Compound	System	observed	Theory	Lattice parameter along the a axis [Å]	Cell parameter along the c axis [Å]	Mass density [g/cm³]	Average nearest-neighbour interatomic distance [Å]	Distance from titanium to the closest atom in its first coordination shell [Å]	First-shell Ti bond distance (max.) [Å]
B11 TiAu	ε_biax = -2% in the (001) plane	unstrained TiAu (P4/nmm): a = 3.335, c = 6.028 Å	r2SCAN	3.261	6.262	12.21	2.706	2.706	3.261